First-principles data

| Crystal | Space group | System | Method | Remark | Result | experimental value |
|---|---|---|---|---|---|---|
| Ge0.75Sn0.25S | Pnma | random alloy | HSE06 hybrid DFT | - | theoretical band gap with spin-orbit coupling 1.65 eV; theoretical least direct gap 1.79 eV; theoretical gap bowing 0.35 eV | Ge0.75Sn0.25S (Pnma): band gap = 1.4 eV (nanostructure, diffuse reflectance), smallest direct gap = 1.43 eV (nanostructure, diffuse reflectance) |
| CaMg9Pt2 | I41/amd | - | r2SCAN meta-GGA | - | field gradient Vzz (Ca) -0.49 ×10²¹ V/m²; field gradient's asymmetry (Ca) 0.00; quadrupole coupling size (Ca) 0.483 MHz; highest NQR line (Ca) 0.103 MHz | - |
| Cr3NiRh4 | I4/mmm | - | r2SCAN + spin-orbit coupling | - | orbital moments (spins along c, Ni) 0.059 μB; orbital moments (spins along a, Ni) 0.055 μB; orbital moments (spins along a, Rh) 0.019 μB | - |
| CuCo4InSe8 | F-43m | - | r2SCAN meta-GGA | - | highest phonon frequency 294 cm-1; highest longitudinal phonon frequency at gamma 294 cm-1; mean phonon frequency 188 cm-1; Debye temperature of the mean phonon frequency 361 K; widest phonon gap 13 cm-1; zero point energy 35.0 meV/atom | - |
| ordered Ga0.5Al0.5Sb | P-4m2 | - | GW (G0W0 from r2SCAN) | - | theoretical least direct gap 1.43 eV; quasiparticle weight at valence top 0.77; quasiparticle weight at conduction bottom 0.78; theoretical band gap with spin-orbit coupling 1.05 eV; theoretical least direct gap with spin-orbit coupling 1.22 eV | - |
| Mg2NF | I41/amd | C on N's site | r2SCAN with HSE06 band edges | further charges may be stable | transition level above valence band (+1/0) 0.90 eV; transition level below conduction band (+1/0) 2.71 eV; transition level above valence band (0/-1) 1.82 eV; transition level below conduction band (0/-1) 1.78 eV | - |
| monoclinic ZrO2 | - | germanium-for-zirconium substitution next to a lanthanum-for-zirconium substitution | r2SCAN meta-GGA | - | metastable transition level above valence band (-1/-2) 3.76 eV; metastable transition level above valence band (-2/-3) 3.09 eV | - |
| LiIrS2 | P-3m1 | - | r2SCAN+D3(BJ)-ATM | - | static permittivity 14 | - |
| MgCu4Te2Se3 | P1 | - | PET-OMat-S (machine-learned potential) | without LO-TO splitting | top optical phonon 272 cm-1 | - |
| Al2GeO5 | Cmcm | - | r2SCAN meta-GGA | - | shear modulus 108 GPa; Young's modulus 279 GPa | - |
| ZrTiCl4Br4 | P2 | superlattice with 1/1 periodicity | HSE06+D3 | - | theoretical band gap 3.2 eV | - |
| Cs2Sc2TeSe3 | P3m1 | - | r2SCAN+rVV10 | - | field gradient Vzz (Te) 0.42 ×10²¹ V/m²; field gradient's asymmetry (Te) 0.00 | - |
| WCo | P63/mmc | - | r2SCAN meta-GGA | - | volume 13 Å³/atom | - |
| Ti6N6TeS2 | P-31m | using the Zr6N6TeS2 cell parameters | r2SCAN meta-GGA | - | theoretical band gap 0.0 eV | - |
| Sc4Co2RuSn | R-3m | - | r2SCAN meta-GGA | - | states at Fermi level with spin-orbit coupling 0.26 per eV per atom | - |
| YHSe | P-6m2 | - | r2SCAN+rVV10 | - | net moment 0.0 μB/atom | - |